formula  symmetry  system  theory  result  lab value
titanium oxyfluoride (TiOF2)  #98  element: K  r2SCAN+U  size of the change of volume for each K atom added 7.9 Å³; mean voltage of filling it with K 2.89 V; capacity on filling it with K 60 mAh/g  -
LiOsO3  R-3  -  r²SCAN  formation energy -1.45 eV per atom  -
indium(III) bromide (InBr3)  #12  isolated sheet, 2 layers  r2SCAN+D3(BJ)  mean distance to the nearest neighbour 2.692 Å; height between the outermost atoms 9.495 Å; mean spacing of the layers 6.383 Å  -
delafossite CuGaO2  R-3m  -  PET-OMAD-S (machine-learned potential)  lowest optical phonon at the zone centre (negative if imaginary) 121.2 cm⁻¹; mean lattice thermal conductivity at 300 K 16.09 W/(m K); lattice thermal conductivity across the c axis at 300 K 13.02 W/(m K); lattice thermal conductivity along the c axis at 300 K 22.23 W/(m K); mean lattice thermal conductivity at 300 K with a single isotope of each element 16.30 W/(m K)  -
GaIn3Se3S  #8  isolated sheet, 2 layers  SevenNet-l3i5+D3(BJ) (machine-learned potential)  cleavage energy 0.28 J/m²  -
KMnCrF6  P4/nmm  -  GGA-PBE  calculated least direct gap 1.80 eV  -
rubidium copper tantalum sulfide RbCu2TaS4  #28  -  r²SCAN  volume 26.7 Å³ per atom  -
calcium zirconium borate (CaZr(BO3)2)  #148  -  r²SCAN  electronic permittivity by r2SCAN 3.29  -
cadmium silicon arsenide (CdSiAs2)  #21  -  HSE06  calculated band gap 1.15 eV  CdSiAs2 (I-42d): band gap = 1.6 eV
Sc-Ta-Fe-Pt compound ScTaFe3Pt3  #115  neutral antisite iron on the platinum sublattice (next to 4 Fe, 4 Pt and 4 Sc), under -1% of biaxial strain in the (001) plane, 32-atom cell, from the pure elements  GGA-PBE  formation energy 1.74 eV  -
chalcopyrite silver aluminum selenide  -  -  r²SCAN  density 4.94 g/cm³; energy above competing phases -49 meV/atom; cohesive energy 3.62 eV/atom  density = 5.07 g/cm³ (chalcopyrite, X-ray)
lithium europium telluride Li2EuTe2  #164  -  GGA-PBE  volume 28.1 Å³ per atom  -